Simulation summary

* rock-salt LaSe in Fm-3m: r2SCAN0 E$_{form}$ -2.37 eV atom⁻¹ [experiment: formation enthalpy -405 kJ/mol (cubic, 298 K)]
* triclinic La$_4$O$_4$(SeO$_3$)Se in P-1: DFT-r2SCAN E$_{form}$ -2.98 eV atom⁻¹
* tetragonal strontium cobalt antimonide (Sr$_2$CoSb$_2$) in I-42d: r2SCAN+rVV10 E$_{form}$ -0.76 eV atom⁻¹
* cubic magnesium zirconium arsenide (MgZr$_3$As) in Pm-3m: vdW-DF-cx E$_{form}$ 0.01 eV atom⁻¹
* Ni2PdCuSn4 in P-3m1: MACE-MPA-0 (machine-learned potential) E$_{form}$ -0.26 eV atom⁻¹
* NbCo4Zn in F-43m: DFT-r2SCAN E$_{form}$ -0.03 eV atom⁻¹
* trigonal scandium yttrium nitride (Sc$_2$YN$_3$) in P-3m1: DFT-PBEsol E$_{form}$ -1.98 eV atom⁻¹
* monoclinic Y$_6$CO$_2$N$_2$ in C2/m: DFT-r2SCAN E$_{form}$ -2.00 eV atom⁻¹
* orthorhombic SiSe$_2$: rev-vdW-DF2 E$_{form}$ -0.37 eV atom⁻¹ [experiment: formation enthalpy -180 kJ/mol (298 K, thermochemical tables)]
* alpha-KHF$_2$: revTPSS E$_{form}$ -2.16 eV atom⁻¹ [experiment: formation enthalpy -221.72 kcal/mol (α, 298 K)]
* hexagonal niobium sulfide (NbS$_2$) in P-6m2: r2SCAN+rVV10 E$_{form}$ -1.22 eV atom⁻¹ [experiment: NbS2 (phase not stated): formation enthalpy -356 kJ/mol (298.15 K)]
* VMo2Te4Se2 in P3m1: r2SCAN+rVV10 E$_{form}$ -0.46 eV atom⁻¹
* orthorhombic intermetallic Y$_3$Pd$_4$Sn$_4$ in Immm: DFT-r2SCAN E$_{form}$ -0.82 eV atom⁻¹
* trigonal Ta$_2$CO in P3m1: MS1 E$_{form}$ -0.72 eV atom⁻¹
* Ca2Sc2Sn2O in I4/mmm: DFT-r2SCAN E$_{form}$ -1.55 eV atom⁻¹
* orthorhombic potassium sodium silver chloride (KNa$_2$AgCl$_4$) in Cmcm: r2SCAN+rVV10 E$_{form}$ -1.77 eV atom⁻¹